{"compound": "monoclinic BGSe", "space_group": "Pc, no. 7", "method": "HSE", "calculated direct gap E_g^dir [eV]": 2.57, "calculated SOC-corrected band gap [eV]": 2.47, "lab value": "band gap 2.73 eV, band gap 2.64 eV"}
{"compound": "monoclinic LaNi2Sn2", "space_group": "P21/m, no. 11", "method": "r²SCAN", "reflectance (λ = 450 nm) [%]": 40, "reflectance (λ = 550 nm) [%]": 43, "reflectance (λ = 633 nm) [%]": 46, "reflectance (λ = 650 nm) [%]": 46}
{"compound": "HfZrGeC", "space_group": "P-6m2", "method": "r²SCAN", "elastic stiffness constant C11 [GPa]": 276, "elastic stiffness constant C12 [GPa]": 81.7, "elastic stiffness constant C13 [GPa]": 109, "elastic stiffness constant C33 [GPa]": 281, "elastic stiffness constant C44 [GPa]": 111}
{"compound": "BaMg5P4", "space_group": "P-3m1", "system": "+1.5% uniaxial strain along [1-100]", "method": "r²SCAN", "elastic strain energy [meV atom⁻¹]": 1.068, "axial stress under uniaxial loading (tensile positive) [GPa]": 1.020}
{"compound": "orthorhombic MnNi6Zn2", "space_group": "Fmmm, no. 69", "method": "r²SCAN", "formation energy per atom [eV/atom]": -0.13}
{"compound": "tetragonal Cu2PtGa", "space_group": "P4/mmm, no. 123", "method": "r²SCAN", "real permittivity ε′ at 633 nm": -7.0, "imaginary dielectric function ε_2(633 nm)": 14}
{"compound": "tetragonal hafnium orthosilicate", "space_group": "I41/amd, no. 141", "system": "Al_Si-V_O complex", "method": "HSE", "remark": "some electrons of v_O(-3) may be the host's own", "binding energy E_b (energy cost of separating the pair) for Fermi level at the conduction band minimum [eV]": -1.92}
{"compound": "orthorhombic Ag2InSe3", "space_group": "Fdd2, no. 43", "method": "r2SCAN+rVV10", "occupied Se 4p band centre relative to E_F [eV]": -2.67}
{"compound": "rhombohedral ordered Y2Mg0.5Zn0.5Ru", "space_group": "R-3m, no. 166", "method": "r²SCAN", "400–700 nm absorption cross section per volume of a sphere in water in the small-particle limit [μm²/μm³]": 16, "700–1350 nm absorption cross section per volume of a sphere in water in the small-particle limit [μm²/μm³]": 8.2}
{"compound": "orthorhombic K2Na3SiP3", "space_group": "Pnma, no. 62", "method": "r²SCAN", "shear modulus [GPa]": 15, "tensile modulus [GPa]": 38}
{"compound": "monoclinic Sr3LaAg2Zn2", "space_group": "Cm, no. 8", "method": "r²SCAN", "cell volume per atom [Å^3/atom]": 30.4}
{"compound": "hexagonal Y3N", "space_group": "P6322, no. 182", "method": "r²SCAN", "calculated energy gap [eV]": 0.00}
{"compound": "inverse spinel NFO", "space_group": "Imma, no. 74", "method": "PBE+U", "remark": "without LO-TO splitting", "highest phonon wavenumber at q = 0 (without LO–TO splitting) [cm^-1]": 654, "lab value": "NiFe2O4 (spinel, Fd-3m): highest zone-centre phonon 700 cm⁻¹ (powder, Raman)"}
{"compound": "cubic cadmium thioindate", "space_group": "Fd-3m, no. 227", "method": "r²SCAN", "lattice thermal conductivity along the most conductive direction at 300 K (BTE, r2SCAN) [W/mK]": 5.84, "increase in κ_L from natural abundance to isotopically pure at 300 K in r2SCAN [%]": 0.52}
{"compound": "Y5Au2Sb", "space_group": "I4/mcm", "method": "r²SCAN", "ε_2^inter(3 eV)": 7.6, "ε_2^inter(5 eV)": 6.9}
{"compound": "monoclinic AgGaCl5", "space_group": "C2/c, no. 15", "method": "HSE", "calculated energy gap [eV]": 1.50}
{"compound": "monoclinic K2Fe3(P2O7)2·2H2O", "space_group": "P21/c, no. 14", "method": "HSE", "calculated energy gap [eV]": 3.88}
{"compound": "tetragonal barium molybdate(VI)", "space_group": "I41/amd, no. 141", "system": "holes in the valence band", "method": "r2SCAN + spin-orbit coupling", "max. power factor/τ (T = 300 K) [×10¹⁰ W/(m K² s)]": 24, "max. power factor/τ (T = 600 K) [×10¹⁰ W/(m K² s)]": 32, "max. power factor/τ (T = 900 K) [×10¹⁰ W/(m K² s)]": 31}
{"compound": "orthorhombic La3MgZn", "space_group": "Cmcm, no. 63", "method": "r²SCAN", "elastic stiffness constant C11 [GPa]": 69.8, "elastic stiffness constant C12 [GPa]": 24.8, "elastic stiffness constant C13 [GPa]": 10.0, "elastic stiffness constant C22 [GPa]": 47.6, "elastic stiffness constant C23 [GPa]": 24.4, "elastic stiffness constant C33 [GPa]": 68.0}
{"compound": "monoclinic SrS3O9", "space_group": "C2, no. 5", "method": "HSE", "total magnetic moment per atom [μB per atom]": 0.00}
{"compound": "SrUO4", "space_group": "Pbcm", "method": "HSE", "calculated energy gap [eV]": 4.04}
{"compound": "rhombohedral NaHoS2", "space_group": "R-3m, no. 166", "system": "evaluated at temperature T = 300 K", "method": "r²SCAN", "cutoff frequency for 50% of the phonon heat transport in 100 nm grains [cm^-1]": 78, "cutoff frequency for 90% of the phonon heat transport in 100 nm grains [cm^-1]": 158}
{"compound": "orthorhombic La2NBr2F", "space_group": "Ibam, no. 72", "system": "V_F", "method": "HSE", "(+1/0) donor level above the valence band [eV]": 2.37, "(+1/0) donor level below the conduction band [eV]": 1.39, "(0/-1) acceptor level above the valence band [eV]": 3.32, "(0/-1) acceptor level below the conduction band [eV]": 0.44}
{"compound": "rhombohedral Cu6In", "space_group": "R-3, no. 148", "method": "r²SCAN", "elastic stiffness constant C15 [GPa]": -32.7}
{"compound": "cubic Pd6CuSb", "space_group": "Fm-3m, no. 225", "method": "r²SCAN", "cell volume per atom [Å^3/atom]": 15.2}
{"compound": "cubic Sc12Co6Zn", "space_group": "Im-3, no. 204", "method": "r²SCAN", "EFG tensor eigenvalue V_zz for Sc [×10²¹ V/m²]": 1.85, "asymmetry parameter of the electric field gradient at Sc": 0.89, "absolute value of the nuclear quadrupole coupling constant of scandium [MHz]": 9.85, "highest zero-field quadrupole resonance frequency of the Sc nuclei [MHz]": 1.93, "EFG tensor eigenvalue V_zz for Co [×10²¹ V/m²]": 4.64, "asymmetry parameter of the electric field gradient at Co": 0.71}
{"compound": "monoclinic K3MnN3", "space_group": "C2/m, no. 12", "method": "r²SCAN", "formation energy per atom [eV/atom]": -0.31}
{"compound": "rhombohedral Pb3Si4C3", "space_group": "R3m, no. 160", "method": "r²SCAN", "remark": "doubtful", "average DOS within approximately ±0.2 eV of the Fermi level [states/eV per atom]": 0.245}
{"compound": "rhombohedral trinickel tellurate", "space_group": "R3, no. 146", "method": "r2SCAN+U", "highest lattice vibrational frequency [cm^-1]": 708, "maximum ω_LO(Γ) [cm^-1]": 696, "⟨ω_ph⟩ [cm^-1]": 376, "equivalent Debye temperature for the first phonon frequency moment [K]": 722, "maximum phonon gap [cm^-1]": 21, "vibrational zero-point energy [meV atom⁻¹]": 69.9}
{"compound": "tetragonal CsTl2Br2Cl", "space_group": "I4/mmm, no. 139", "method": "r2SCAN+rVV10", "d_NN(Tl–Br) [Å]": 3.22, "d_NN(Tl–Cl) [Å]": 3.31, "d_NN(Cs–Cl) [Å]": 3.35}
{"compound": "ScMg6Zn6", "space_group": "Immm", "method": "r²SCAN", "reflectance (λ = 450 nm) [%]": 76, "reflectance (λ = 550 nm) [%]": 74, "reflectance (λ = 633 nm) [%]": 74, "reflectance (λ = 650 nm) [%]": 74}
{"compound": "cubic Co2LiSi", "space_group": "Fm-3m, no. 225", "method": "HSE", "average DOS within approximately ±0.2 eV of the Fermi level [states/eV per atom]": 0.242, "avg. Fermi velocity v_F [10⁵ m/s]": 8.385, "G_Hill [GPa]": 147.6, "E_VRH [GPa]": 354.8, "single-crystal elastic constant C11 [GPa]": 381.9, "single-crystal elastic constant C12 [GPa]": 106.2}